Simulation summary

At the PET-OMat-S (machine-learned potential) level, Sc2RuCd2 (I4/mmm) (on the lattice of Sc2RuZn2) shows a lowest optical phonon at the zone centre (negative if imaginary) of 120.6 cm⁻¹.

At the a dielectric-dependent hybrid + spin-orbit coupling level, the junction between β-(In0.125Ga0.875)2O3 and β-(Al0.125Ga0.875)2O3, (010) orientation, at the in-plane lattice constant of β-Ga2O3 shows an electron barrier from the first layer into the second of 0.458 eV, a computed first layer's gap of 4.846 eV and a computed second layer's gap of 5.240 eV.

At the PET-MAD-S 1.6 (machine-learned potential) level, Br2K4O (I4/mmm, tetragonal) (+3% [110] uniaxial strain) shows a volume of 32 Å³ per atom. In the lab, unstrained Br2K4O (I4/mmm) shows a volume of 31.25 Å³/atom (diffraction).

According to r²SCAN, O3SbY3 (C2/m, monoclinic) has a gap slope with pressure of 13.9 meV/GPa, a computed gap slope with log volume of -1.47 eV, a computed least direct gap slope with log volume of -1.62 eV and a hydrostatic bulk modulus of 106 GPa.

According to LAK, polydymite (trinickel tetrasulfide) (at 8 GPa) has a computed band gap of 0.0 eV.

At the r2SCAN+rVV10 level, Na6Se7Si2 (C2/c, monoclinic) shows an electrons per atom (filled shells, Si 3p) of 2.3, an electrons per atom (filled shells, Se 4p) of 4.9 and a band centre from the valence band top (filled shells, Se 4p) of -1.56 eV.

At the r2SCAN+rVV10 level, Fe3Si(111) on top of Rb2Se3(110) shows a shortest distance across of 2.39 Å and an interface dipole of -0.219 eV.

At the r²SCAN level, AlMg3Sn2 (Cmmm, orthorhombic) (remark: elastically unstable) shows an elastic constant (C11) of 73.1 GPa, an elastic constant (C12) of 45.3 GPa, an elastic constant (C13) of 37.2 GPa, an elastic constant (C22) of 71.3 GPa, an elastic constant (C23) of 33.1 GPa and an elastic constant (C33) of 99.0 GPa.